Within r2SCAN+rVV10, C3H9In [R-3] is found to have a volume per atom of 11.1 A^3/atom. As measured, it has a volume of 11.72 Å³/atom (100 K, diffraction).
Nb vacancy in Ba2TmNbO6 [Fm-3m] was studied in HSE06 (remark: 4f levels left out), where its (3+/-) charge transition level above the VBM equals 1.62 eV, its (3+/-) charge transition level below the CBM equals 2.88 eV, its (-/5-) charge transition level above the VBM equals 2.07 eV and its (-/5-) charge transition level below the CBM equals 2.42 eV.
IrSi on Si(001), with segregated Ca was studied in r2SCAN with HSE06 band edges (remark: this method failed its lab check), where its n-SBH equals 0.53 eV and its p-SBH equals 0.59 eV.
CaSO4(100) (Cmcm) with a PtCoO2(01-12) (R-3m) overlayer was studied in r2SCAN+rVV10, where its d_min (film–substrate) equals 2.00 angstrom and its potential step due to the interface dipole equals -0.07 eV.